Calculated properties

HfW₄VN₆ in P3m1, trigonal; r²SCAN (remark: not the ground state; doubtful); cell volume per atom: 10.1 Å³/atom
IrAu5Zn6 in C2/m; r²SCAN; cell volume per atom: 15.3 Å³/atom
Y₂TeO₆ in P2₁/c, monoclinic; r²SCAN; cell volume per atom: 13.9 Å³/atom [observed: Y2TeO6 (P212121): volume 13.08 Å³/atom (293 K, diffraction)]
Zn17Zr17TaN36 in Cm; r²SCAN; cell volume per atom: 12.4 Å³/atom
2H-silver; HSE; cell volume per atom: 17.7 Å³/atom [observed: volume 17.81 Å³/atom (diffraction)]
ScZnGa in P6̄m2, hexagonal; r²SCAN; cell volume per atom: 17.3 Å³/atom
InAl₃N₄ in Pm, monoclinic; GGA-PBEsol; cell volume per atom: 11.6 Å³/atom
TaSiN3 in C2/c; r²SCAN; cell volume per atom: 10.7 Å³/atom
InB3PSb3 in Pmm2; GGA-PBEsol; cell volume per atom: 20.1 Å³/atom
InGa₂AsSb₂ in P3m1, trigonal, (101̄0) plane strained biaxially by -3%; HSE; cell volume per atom: 27.9 Å³/atom
Cu₂NbV₃(PO₄)₆ in P1, triclinic; r2SCAN+U; cell volume per atom: 12.8 Å³/atom
PbCoPtO₆ in P3̄1c, trigonal; r2SCAN+U; cell volume per atom: 11.3 Å³/atom
MgTe₂O₅ in Pbcn, orthorhombic; r²SCAN; cell volume per atom: 14.6 Å³/atom [observed: volume 14.44 Å³/atom (295 K, diffraction)]
La2SnO2S3 in Pnma; r²SCAN; cell volume per atom: 20.8 Å³/atom
Yb₃Si₅ in P6̄2m, hexagonal; r²SCAN; cell volume per atom: 19.8 Å³/atom
PdPtGe₂ in P3̄m1, trigonal; r²SCAN; cell volume per atom: 17.0 Å³/atom
RhPt₃ in Pm3̄m, cubic; r²SCAN; cell volume per atom: 15.0 Å³/atom
Cu₃AuIn₈ in P422, tetragonal; GGA-PBEsol; cell volume per atom: 19.8 Å³/atom
rhombohedral potassium niobate in R3m, rhombohedral, (112̄0) plane strained biaxially by +1%; r²SCAN; cell volume per atom: 13.2 Å³/atom [observed: unstrained KNbO3 (P4mm): volume 12.98 Å³/atom (diffraction)]
SrAgAsS4 in I-4; r²SCAN; cell volume per atom: 28.8 Å³/atom
CsBiSSe in R3m, rhombohedral, (0001) plane strained biaxially by -0.8%; PET-OMat-S (machine-learned potential); cell volume per atom: 32.8 Å³/atom
AgAlF6 in R-3; GGA-PBEsol; cell volume per atom: 12.1 Å³/atom
Cu₃BrF₄ in P1̄, triclinic; r2SCAN+U; cell volume per atom: 14.4 Å³/atom
Föppl-structure lithium peroxide, (112̄0) plane strained biaxially by +2%; PET-OMat-S+D3(BJ) (machine-learned potential); cell volume per atom: 8.1 Å³/atom [observed: unstrained LiO (P63/mmc): volume 8.37 Å³/atom (diffraction)]